| Formula | Space group | System | Theory | Remark | Result | expt. |
|---|---|---|---|---|---|---|
| chalcopyrite MnGeP2 | - | - | BEEF-vdW | - | atomic volume 21 Å3/atom | - |
| C12H8CdI2N2 | C2/c | - | r2SCAN+rVV10 | - | formation energy per atom -0.1 eV/atom | - |
| Ca2Pt4AlSi3 | P-4m2 | - | DFT (r2SCAN) | - | V_zz(Ca) 1.47 ×10²¹ V/m²; quadrupole asymmetry parameter for calcium 0.31; size of the Ca NMR quadrupolar coupling C_Q 1.45 MHz; highest zero-field quadrupole resonance frequency of the Ca nuclei 0.308 MHz; V_zz(Al) -1.15 ×10²¹ V/m²; quadrupole asymmetry parameter for aluminum 0.00 | - |
| ordered GeSe0.5S0.5 | Pmc21 | self-trapped hole | r2SCAN+rVV10 | no self-trapped carrier was found | E_trap 0.00 eV | - |
| CuGaS2 | Cc | - | TPSSh | - | calculated band gap 1.7 eV | CuGaS2 (chalcopyrite, I-42d): band gap 2.43 eV |
| ordered GeTe0.25Se0.75(11-20) slab | R3m | outermost layer half a layer of Ge2Se2, subsurface Ge2TeSe | r2SCAN+rVV10 | - | displacement of surface germanium atoms away from the middle of the slab -0.08 Å; displacement of surface selenium atoms away from the middle of the slab -0.16 Å | - |
| amorphous Al0.55Y0.4Zr0.05O1.525 | - | - | r2SCAN+rVV10 | a learned potential made the glass | harmonic vibrational heat capacity per unit mass at 100 K 0.204 J g⁻¹ K⁻¹; harmonic vibrational heat capacity per unit mass at 150 K 0.327 J g⁻¹ K⁻¹; harmonic vibrational heat capacity per unit mass at 200 K 0.428 J g⁻¹ K⁻¹; harmonic vibrational heat capacity per unit mass at 250 K 0.506 J g⁻¹ K⁻¹; harmonic vibrational heat capacity per unit mass at 300 K 0.565 J g⁻¹ K⁻¹; harmonic vibrational heat capacity per unit mass at 400 K 0.643 J g⁻¹ K⁻¹ | - |
| HfNi4 | I4/m | with the lattice vectors of TaNi4 | hybrid DFT (HSE06) | - | lowest Γ-point phonon frequency excluding acoustic modes (imaginary reported as negative) 159.8 cm⁻¹ | - |
| ordered Mg0.5Zn0.5Se | Pmn21 | substitutional Al on the Zn site, in the growth limit that most favours this defect | r2SCAN+rVV10 with HSE06 band edges | - | ΔE_f(q = +1) with the Fermi energy at the VBM -1.83 eV; ΔE_f(q = 0) with the Fermi energy at the VBM 1.11 eV; ΔE_f(q = -1) with the Fermi energy at the VBM 4.50 eV | - |
| film of P-6m2 WN(0001) on R-3m Ba3P2O8(0001) | - | - | r2SCAN+rVV10 | this method failed a lab check: work of separation | work of separation W_sep 0.712 J/m² | - |
| Na3Sr2MoO6 | C2/m | - | r2SCAN+U | - | formation energy per atom -2.3 eV/atom | - |
| RbK2SeF | Pna21 | - | hybrid DFT (HSE06) | - | calculated minimum direct band gap 3.13 eV; calculated band-gap energy (incl. SOC) 3.04 eV | - |
| Ta2MoCo9 | P4/mmm | - | DFT (r2SCAN) | - | total magnetic moment per atom 0.4 μB/atom | - |
| Zr3SBr7 | P3m1 | - | hybrid DFT (HSE06) | - | calculated band gap 1.4 eV | - |
| CuMg(SO4)2 | P21/c | - | r2SCAN and HSE06 | - | static dielectric constant κ 6 | - |
| Sc2AlGe2 | Immm | - | DFT (r2SCAN) | - | R at λ = 450 nm 48 %; R at λ = 550 nm 52 %; R at λ = 633 nm 54 %; R at λ = 650 nm 54 % | - |
| RbSc5Te8 | C2/m | holes | HSE06 + SOC | - | maximum S²σ/τ at 300 K 4.3 ×10¹⁰ W/(m K² s); maximum S²σ/τ at 600 K 12 ×10¹⁰ W/(m K² s); maximum S²σ/τ at 900 K 19 ×10¹⁰ W/(m K² s) | - |
| IrZr on amorphous Al2O3 | - | - | r2SCAN with HSE06 band edges | a learned potential made the glass; doubtful | barrier height Φ_Bp 4.663 eV | - |
| Mg2CuAuBi2 | Pm | - | DFT (r2SCAN) | - | distance between the nearest copper and bismuth atoms 2.72 Å; distance between the nearest magnesium and gold atoms 2.77 Å; distance between the nearest magnesium and copper atoms 2.78 Å; distance between the nearest gold and bismuth atoms 2.84 Å | - |
| Zr4CoNi | I422 | - | PET-OMat-S (machine-learned potential) | - | maximum zone-centre vibrational frequency of the computational cell 201.9 cm⁻¹; Zr2Co–Zr2Ni mixing energy (I4/mcm endmembers as reference) 4.197 meV per atom | - |
| Tl3Sr2PaTe6 | C2/m | - | r2SCAN+rVV10 | - | hole effective mass m_h* at 18° from the (001) normal 0.40 m_e; effective mass of holes in the b direction 0.65 m_e; hole effective mass m_h* at 18° from [100] 0.67 m_e | - |
| La8MgAg2 | C2/m | - | DFT (r2SCAN) | - | La 5d orbital occupancy per atom 2.4; normalized first moment of the occupied La 5d projected density of states about E_F -1.01 eV; La 4f orbital occupancy per atom 0.1; normalized first moment of the occupied La 4f projected density of states about E_F -0.70 eV; Ag 4d orbital occupancy per atom 9.7; normalized first moment of the occupied Ag 4d projected density of states about E_F -4.97 eV | - |
| VRuRhGa | P4mm | - | DFT (r2SCAN) | - | ⟨q_Bader⟩(V) 1.19 e; ⟨q_Bader⟩(Ru) -0.83 e; ⟨q_Bader⟩(Rh) -0.88 e; ⟨q_Bader⟩(Ga) 0.52 e | - |
| MgCoGa | I4mm | - | DFT (LDA) | - | total magnetic moment per atom 0.1 μB/atom | - |